Computed values

- Sr$_6$TeSe$_3$S$_2$ [C2/m, No. 12]: r²SCAN+rVV10 shifted to the HSE06 gap onset of direct absorption at 1 per μm 3.44 eV, calculated onset above band gap 0.66 eV, onset of direct absorption at 10 per μm 3.68 eV, direct absorption at 589 nm 0.00 per μm, efficiency of an ideal solar cell 0.5 μm thick by direct absorption 3.2 %
- Rb$_2$Cu$_3$PdF$_{12}$ (rubidium copper palladium fluoride) [R$\bar{3}$m, No. 166]: DFT-r2SCAN magnetic moment 0.00 μB/atom
- C$_{18}$H$_{13}$N$_3$ [P$\bar{1}$, No. 2]: r²SCAN+rVV10 energy above hull 213 meV/atom, cohesive energy 5.35 eV/atom, density 1.39 g/cm³
- Hf$_3$Te$_4$ (hafnium telluride) [C2/m, No. 12]: r²SCAN+rVV10 calculated band gap with spin-orbit coupling 0.00 eV
- intermetallic Ba$_2$RhPdSn$_4$ [Amm2, No. 38], (100) in-plane biaxial strain of +3%: SevenNet-0 (machine-learned potential) volume 28.4 Å³/atom
- Nb$_4$Al$_2$CN [P$\bar{3}$1m, No. 162]: PET-OMat-S (machine-learned potential) elastic constant C44 124.8 GPa, Poisson's ratio (Hill average) 0.264, longitudinal speed of sound in a polycrystal 6.728 km/s, transverse speed of sound in a polycrystal 3.810 km/s, elastic Debye temperature 515.3 K
- KMnRhCl$_6$ (potassium manganese rhodium chloride) [P312, No. 149]: r²SCAN+U+rVV10 other spins edge below the valence band top 0.18 eV, other spins edge above the conduction band bottom 0.00 eV
- Al$_2$BiSb (aluminum bismuth antimonide) [R3m, No. 160]: r²SCAN+rVV10 shear modulus 29 GPa, Young's modulus 73 GPa
- BaIr$_2$O$_5$ (barium iridium oxide) [Imma, No. 74]: r²SCANh volume 13.4 Å³/atom
- BaCaSiO$_4$ [P2$_1$/m, No. 11]: DFT-r2SCAN formation energy -3.25 eV/atom
- LaVN$_3$ (lanthanum vanadium nitride) [C2/m, No. 12], (111) slab: DFT-r2SCAN surface energy 0.77 J/m2
- K$_2$OsO$_2$(OH)$_4$ [I4/mmm, No. 139]: DFT-HSE06 calculated band gap 1.79 eV
- CaAcAl$_3$O$_7$ (calcium actinium aluminum oxide) [P2$_1$, No. 4]: DFT-r2SCAN bulk over shear modulus 2.08, longitudinal sound speed 6.35 km/s, transverse sound speed 3.44 km/s, mean sound speed 3.83 km/s, Debye temperature 480 K, minimum lattice thermal conductivity 1.3 W/(m K)
- intermetallic CdSnBi$_2$ [I$\bar{4}$2d, No. 122]: r²SCAN+rVV10 interband ε2 (3 eV) 14, interband ε2 (5 eV) 6.6
- PrAgSb$_2$ (praseodymium silver antimonide) [P4/nmm, No. 129]: DFT-PBEsol density of states within about 0.2 eV of the Fermi level 2.099 states/eV per atom, spin polarisation near the Fermi level 86.37 %, largest spin moment on one atom 1.971 μB [measured: ordered moment = 2.95 μB (for Pr, 1.4 K, neutron powder diffraction)]
- I4/mmm MoSi2(001) on R3m GeTe(11-20): r²SCAN+rVV10 (remark: this method failed a lab check: work of separation) work of separation 1.38 J/m²
- Cs$_2$NaMoCl$_6$ double perovskite [Fm$\bar{3}$m, No. 225]: DFT-HSE06 calculated least direct gap 3.61 eV
- C25H24AgN8O3P [#1]: DFT-HSE06 calculated band gap 4.49 eV
- Ni$_3$Sb$_4$O$_6$F$_6$ [I$\bar{4}$3m, No. 217]: r²SCAN+U (remark: has imaginary modes) highest phonon frequency 769 cm-1, highest longitudinal phonon frequency at gamma 769 cm-1
- ZnAlAsS [R3m, No. 160]: DFT-r2SCAN electronic permittivity 6.76, ionic permittivity 3.02, refractive index 2.60, birefringence 0.013, reflectance below the gap 0.197, electronic polarisability 13.4 Å³ per formula unit
- Fr4AuCl3 [Cmmm]: r²SCAN+rVV10 formation energy -1.70 eV/atom
- intermetallic Ca$_2$Ni$_4$GaSn$_3$ [P$\bar{4}$m2, No. 115]: DFT-r2SCAN mean Bader basin volume (Ca) 14.1 Å³, mean Bader basin volume (Ni) 17.5 Å³, mean Bader basin volume (Ga) 18.5 Å³, mean Bader basin volume (Sn) 24.1 Å³
- Ag$_2$GeS$_3$(010) with an YInO$_3$(10$\bar{1}$0) overlayer: r²SCAN+rVV10 work of separation 1.09 J/m², shortest distance across 1.82 Å, interface dipole -1.37 eV
- HAsTeO$_5$ [P2$_1$/c, No. 14]: r²SCAN+rVV10 field gradient Vzz (H) 2.51 ×10²¹ V/m², field gradient's asymmetry (H) 0.12, quadrupole coupling size (H) 0.174 MHz, highest NQR line (H) 0.135 MHz, field gradient Vzz (As) 7.22 ×10²¹ V/m², field gradient's asymmetry (As) 0.38